DFT results

Formula & Space group & Functional & Remark & Result & measured \\
\hline
2H-AlN & - & PBEsol & - & mean electron effective mass 0.30 m_e & - \\
hexagonal Ge$_2$Sb$_2$Te$_5$ & P-3m1 & r²SCAN+D4, averaged at 300 K & - & mean hole mass 0.11 mₑ & - \\
cubic Laves phase CaIr$_2$ & - & optB86b-vdW & - & calculated band gap 0.0 eV & band gap = 0 eV (C15, a metal, no gap) \\
cubic HfO$_2$ & - & LDA & - & volume 10 Å³/atom & volume = 11.15 Å³/atom (diffraction) \\
Cs1 F3 Pb1 & Amm2 & r²SCAN+rVV10 & - & shear modulus 5.2 GPa; Young's modulus 14.8 GPa & - \\
Ga1 N3 Sc2 & I4/mmm & PET-OMAD-S (machine-learned potential) & without LO-TO splitting & highest zone-center phonon frequency 666 cm-1 & - \\
Fe1 I3 & C2/m & r²SCAN+U+rVV10 & - & density 4.54 g/cm³; energy above competing phases 113 meV/atom & - \\
GaScIn2N4 & R3m & PET-OMat-S+D3(BJ) (machine-learned potential) & - & volume 12 Å³/atom & - \\